When rhombohedral AgCo4Ti3 (R-3m, rhombohedral) is calculated with GGA-PBEsol, the electronic density of states near the Fermi level (within about 0.2 eV) is 0.804 states/eV per atom, the polycrystalline shear modulus in the Voigt-Reuss-Hill approximation is 46.87 GPa, the E_Hill is 130.2 GPa, the elastic stiffness c11 is 292.8 GPa, the elastic stiffness c12 is 163.1 GPa and the elastic stiffness c13 is 140.8 GPa. When tetragonal Ga4CuIr3La2 (P-4m2, tetragonal) (+2% equibiaxial strain in (110), other strain components zero) is calculated with r²SCAN, the electronic density of states near the Fermi level (within about 0.2 eV) is 0.687 states/eV per atom, the strain energy per atom is 12.17 meV per atom and the direction-averaged in-plane stress σ_ip (positive for tension) is 4.937 GPa. When trigonal Fe6CN2 (P-31m, trigonal) is calculated with optB88-vdW, the electronic density of states near the Fermi level (within about 0.2 eV) is 0.981 states/eV per atom, the spin polarization around the Fermi energy is -50.31 % and the largest atomic spin magnetic moment is 1.438 Bohr magnetons. We ran GGA-PBEsol on beta-tin (I41/amd, tetragonal) (+2% isotropic strain within the (110) plane) and found that its electronic density of states near the Fermi level (within about 0.2 eV) is 0.487 states/eV per atom, its mean Fermi velocity ⟨v_F⟩ is 12.35 10⁵ m/s, its orientationally averaged unscreened plasma frequency is 8.894 eV, its product of resistivity and electron mean free path, averaged over directions is 8.592 10⁻¹⁶ Ω m², its strain energy per atom is 6.470 meV per atom and its direction-averaged in-plane stress σ_ip (positive for tension) is 1.909 GPa. We ran GGA-PBEsol on tetragonal ZnRh2Sc3 (P4/mmm, tetragonal) and found that its electronic density of states near the Fermi level (within about 0.2 eV) is 0.478 states/eV per atom, its polycrystalline shear modulus in the Voigt-Reuss-Hill approximation is 53.31 GPa, its E_Hill is 139.2 GPa, its elastic stiffness c11 is 187.2 GPa, its elastic stiffness c12 is 95.27 GPa and its elastic stiffness c13 is 88.05 GPa. We ran GGA-PBEsol on tetragonal Mn3Ti2Lu (P4/mmm, tetragonal) and found that its electronic density of states near the Fermi level (within about 0.2 eV) is 0.972 states/eV per atom, its spin polarization around the Fermi energy is -68.67 % and its largest atomic spin magnetic moment is 1.464 Bohr magnetons. We ran HISS on cubic InAg2Zr (Fm-3m, cubic) and found that its electronic density of states near the Fermi level (within about 0.2 eV) is 0.292 states/eV per atom and its mean Fermi velocity ⟨v_F⟩ is 8.326 10⁵ m/s. We ran revTPSS on trigonal AgGaTe2 (silver gallium telluride) (P3m1, trigonal) (in the unit cell of InGaTe2) and found that its electronic density of states near the Fermi level (within about 0.2 eV) is 0.738 states/eV per atom. When trigonal Pd2Pt (P-3m1, trigonal) is calculated with HSE12s, the electronic density of states near the Fermi level (within about 0.2 eV) is 1.260 states/eV per atom and the mean Fermi velocity ⟨v_F⟩ is 3.937 10⁵ m/s. We ran r²SCAN on a slab model of the (10-11) surface of RhRu (~9 Å slab cut parallel to {20-21} of the hexagonal parent structure, with Ni occupying the outermost Rh sites) and found that its electronic density of states near the Fermi level (within about 0.2 eV) is 1.226 states/eV per atom. When MnFeGe (Pmmn) (+2.4% biaxial strain in the (001) plane, other dimensions held) is calculated with HSE, the electronic density of states near the Fermi level (within about 0.2 eV) is 0.396 states/eV per atom, the spin polarization around the Fermi energy is -5.03 % and the largest atomic spin magnetic moment is 3.786 Bohr magnetons. We ran GGA-PBEsol on orthorhombic Ni2Co2Fe3Mn (Amm2, orthorhombic) (remark: doubtful) and found that its electronic density of states near the Fermi level (within about 0.2 eV) is 1.067 states/eV per atom, its spin polarization around the Fermi energy is -6.88 % and its largest atomic spin magnetic moment is 2.346 Bohr magnetons. We ran HSE on trigonal CrWSi2C4 (P3m1, trigonal) and found that its electronic density of states near the Fermi level (within about 0.2 eV) is 0.160 states/eV per atom, its spin polarization around the Fermi energy is 64.33 % and its largest atomic spin magnetic moment is 2.311 Bohr magnetons. When tetragonal Mn2As (dimanganese arsenide) (P4/nmm, tetragonal) is calculated with LDA, the electronic density of states near the Fermi level (within about 0.2 eV) is 1.074 states/eV per atom, the spin polarization around the Fermi energy is -29.42 % and the largest atomic spin magnetic moment is 3.385 Bohr magnetons. In the lab, Mn2As (P4/nmm) shows an ordered moment of 3.5 μB (tetragonal, for Mn, 290 K, Mn II site). When rhombohedral Ga4NiCo2Y (R-3m, rhombohedral) (under uniaxial strain of -1.5% in the [0001] direction) is calculated with OFR2, the electronic density of states near the Fermi level (within about 0.2 eV) is 0.562 states/eV per atom. We ran SCAN on Y3CuZn2Al3 (P-62m) and found that its electronic density of states near the Fermi level (within about 0.2 eV) is 0.492 states/eV per atom. When orthorhombic Pt5Fe (Cmmm, orthorhombic) is calculated with r2SCAN+rVV10, the electronic density of states near the Fermi level (within about 0.2 eV) is 0.728 states/eV per atom, the spin polarization around the Fermi energy is -14.01 % and the largest atomic spin magnetic moment is 3.559 Bohr magnetons. We ran rev-vdW-DF2 on Sb2CuTe4 (P3m1) and found that its electronic density of states near the Fermi level (within about 0.2 eV) is 0.483 states/eV per atom. We ran r²SCAN on hexagonal PtTiGe (P63/mmc, hexagonal) (remark: doubtful) and found that its electronic density of states near the Fermi level (within about 0.2 eV) is 0.660 states/eV per atom. When cubic Cu4AlTa (F-43m, cubic) is calculated with r²SCAN, the electronic density of states near the Fermi level (within about 0.2 eV) is 0.849 states/eV per atom. When A7 phosphorus is calculated with GGA-PBEsol, the electronic density of states near the Fermi level (within about 0.2 eV) is 0.207 states/eV per atom, the mean Fermi velocity ⟨v_F⟩ is 6.567 10⁵ m/s, the polycrystalline shear modulus in the Voigt-Reuss-Hill approximation is 66.91 GPa, the E_Hill is 150.9 GPa, the elastic stiffness c11 is 187.9 GPa and the elastic stiffness c12 is 54.42 GPa. When P (white, I-43m) is measured, the shear modulus is 1.77 GPa and the Young's modulus is 4.61 GPa. When orthorhombic SnAgCuBaGe (Imm2, orthorhombic) is calculated with HSEsol, the electronic density of states near the Fermi level (within about 0.2 eV) is 0.306 states/eV per atom. When VZn3Cu2 (P4/mmm) is calculated with GGA-PBEsol, the electronic density of states near the Fermi level (within about 0.2 eV) is 0.437 states/eV per atom, the polycrystalline shear modulus in the Voigt-Reuss-Hill approximation is 56.10 GPa, the E_Hill is 149.2 GPa, the elastic stiffness c11 is 235.0 GPa, the elastic stiffness c12 is 83.40 GPa and the elastic stiffness c13 is 122.8 GPa. We ran GGA-PBEsol on a freestanding sheet of ordered TiSe0.75Te1.25 (in the unit cell of Zr4Se3Te5) and found that its electronic density of states near the Fermi level (within about 0.2 eV) is 0.446 states/eV per atom. When Zr6GaSi (P-6m2) is calculated with LDA, the electronic density of states near the Fermi level (within about 0.2 eV) is 0.655 states/eV per atom. When the (0001) surface of Zn4Al (R-3m) (10.9 Å film) is calculated with r²SCAN, the electronic density of states near the Fermi level (within about 0.2 eV) is 0.299 states/eV per atom. When Ta2Si3C5 (P3m1) is calculated with GGA-PBEsol, the electronic density of states near the Fermi level (within about 0.2 eV) is 0.306 states/eV per atom. We ran GGA-PBEsol on orthorhombic Pt3Rh (Pmmm, orthorhombic) and found that its electronic density of states near the Fermi level (within about 0.2 eV) is 1.815 states/eV per atom, its polycrystalline shear modulus in the Voigt-Reuss-Hill approximation is 97.75 GPa, its E_Hill is 263.8 GPa, its Hill-averaged Poisson ratio is 0.349, its longitudinal sound velocity v_l (polycrystalline) is 4.652 km s⁻¹ and its polycrystalline shear wave velocity is 2.238 km s⁻¹. As measured, Pt3Rh (alloy, Fm-3m) has a Young's modulus of 201.3 GPa (compiled from Darling). We ran LDA on tetragonal In3HgSr (I4mm, tetragonal) (in the unit cell of SrCuIn3) and found that its electronic density of states near the Fermi level (within about 0.2 eV) is 0.278 states/eV per atom. We ran LDA on rhombohedral Zr2WTaC4 (R-3m, rhombohedral) (in the unit cell of VWZr2C4) and found that its electronic density of states near the Fermi level (within about 0.2 eV) is 0.292 states/eV per atom. When trigonal CoCuRu (P3m1, trigonal) is calculated with TM, the electronic density of states near the Fermi level (within about 0.2 eV) is 0.879 states/eV per atom, the spin polarization around the Fermi energy is -19.94 % and the largest atomic spin magnetic moment is 1.753 Bohr magnetons. When a tetragonal Ni3Co2Fe3(1 1 0) slab (P4mm, tetragonal) (d_slab = 6.9 Å) is calculated with r²SCAN, the electronic density of states near the Fermi level (within about 0.2 eV) is 0.800 states/eV per atom, the spin polarization around the Fermi energy is -61.14 % and the largest atomic spin magnetic moment is 3.259 Bohr magnetons.